crystal, symmetry, system, functional, result, measured
In2AlVO6, R3, -, r2SCAN+U, "u_rms,∥c(O, 298 K) 0.076 Å; O RMS displacement ⊥ c at 298 K 0.069 Å", -
Ca3USc2As6, C2/m, -, r2SCAN, E_hull 36 meV per atom; crystal binding energy relative to isolated atoms 4.46 eV per atom; D_calc 5.20 g/cm³; E_form (SOC) -1.396 eV per atom, -
ZrWCoSi2, I-4m2, "+3% biaxial strain in the (001) plane, other dimensions held", r2SCAN, DOS within ~0.2 eV of EF 0.658 states/eV per atom; degree of spin polarisation around EF -12.76 %; largest local magnetic moment (spin contribution) 1.510 μ_B, -
GaS, R-3m, -, HSE06+D3, formation energy -0.76 eV per atom, GaS (P63/mmc): formation enthalpy -210 kJ/mol (298 K)
dehydroxylated pyrophyllite (Al2Si4O11), P-1, "+2.25% biaxial strain in the (001) plane, other dimensions held", HSE06+D3(BJ), theoretical VBM–CBM gap 6.01 eV, -
NbV2O6, P1, -, r2SCAN+U, Nb-site Vzz 12.1 ×10²¹ V/m²; electric field gradient asymmetry η at the niobium nucleus 0.49; Nb quadrupolar coupling constant CQ (absolute value) 93.3 MHz; highest NQR transition frequency for Nb 15.3 MHz, -
NbSe2Br2, P-1, -, r2SCAN+rVV10, in-plane electron effective mass 1.0 mₑ; conduction-band density-of-states effective mass 2.7 mₑ; NC (300 K) 1.1e+20 cm^-3; gap to the next-higher conduction band 0.58 eV; hole effective mass 2.2 mₑ; in-plane hole mass 3.6 mₑ, -
PbLaO, P4/nmm, (102) slab, RPBE, ΔE_H (RPBE) -0.12 eV, -
K3CuZn2F9, C2/m, -, HSE06, theoretical VBM–CBM gap 4.01 eV, -
Ti2MoPt, Fm-3m, -, HSE06, lowest zone-center optical phonon frequency (negative if imaginary) 190.0 1/cm, -
LiMnCr2F8, Cmm2, -, r2SCAN+U, conduction-band density-of-states effective mass 7.4 mₑ; NC (300 K) 5.1e+20 cm^-3; ΔE to next CB (same spin) 0.00 eV; ΔE from CBM to opposite-spin CBM 0.92 eV; hole effective mass 41 mₑ; DOS effective mass m*_DOS (holes) 20 mₑ, -
YAuSb, P6_3/mmc, -, r2SCAN, interband imaginary permittivity ε″ at 0.5 eV 12; interband imaginary permittivity ε″ at 0.75 eV 11; interband imaginary permittivity ε″ at 1 eV 22; interband imaginary permittivity ε″ at 1.25 eV 25; interband imaginary permittivity ε″ at 1.5 eV 23; interband imaginary permittivity ε″ at 2 eV 22, -